Simulation summary

Au2ReCl6 (P2/c, monoclinic) by r2SCAN+rVV10 → theoretical least direct gap 0.58 eV
half-Heusler HfPtSn by HSE06 → theoretical band gap 1.22 eV
Na2CdGeS4 (I-4, tetragonal) by HSEsol → volume 24.4 Å³ per atom
KU4O9(OH)3 (R3, rhombohedral) by r2SCAN+U → shear modulus 45.6 GPa, Young's modulus 103 GPa
NaTi2O4 (P2/m) by r2SCAN+U → largest atomic moment 0.64 μB, magnetisation 0.00 T
SbSeBr (P3m1) by r2SCAN+rVV10, averaged at 300 K → mean hole mass 0.83 mₑ
ordered Ta0.5Nb0.5VO5 (Pm, monoclinic), (100)-plane biaxial strain: +2.4% by PBEsol → lowest optical phonon at the zone centre (negative if imaginary) 30.48 cm⁻¹, mean electronic relative permittivity 5.840, long-wavelength refractive index (mean over directions) 2.417
Y2Pa2CH3 (P3m1, trigonal) by r2SCAN → theoretical band gap 0.00 eV
PbSiP (P-3m1, trigonal) by optB86b-vdW → volume 24.1 Å³ per atom
PbZnTe2 (P3m1, trigonal) by r2SCAN+rVV10 → formation energy -0.47 eV per atom
TaNbS (P4/nmm, tetragonal) by r2SCAN+rVV10 → density 9.97 g/cm³, states at Fermi level 0.545 per eV per atom
ordered Mg0.5Zn0.5O (R-3m, rhombohedral), (0001)-plane biaxial strain: +1.5% by PBEsol → theoretical band gap 2.49 eV; vs experimental value: Mg0.5Zn0.5O (alloy, P63mc): band gap = 4.5 eV (film)
BiNb6S8 (P-3) by r2SCAN+rVV10, from the Fermi surface → mean plasma frequency 2.24 eV
Rb2KAlF6 (P-3m1, trigonal) by HSE06 → theoretical band gap 7.38 eV
LuTa3C3N (P4/nmm, tetragonal) by LDA → volume 11.1 Å³ per atom
K2TlInTe4 (I-42m, tetragonal) by r2SCAN+rVV10 (remark: without LO-TO splitting) → highest zone-center phonon 174 cm⁻¹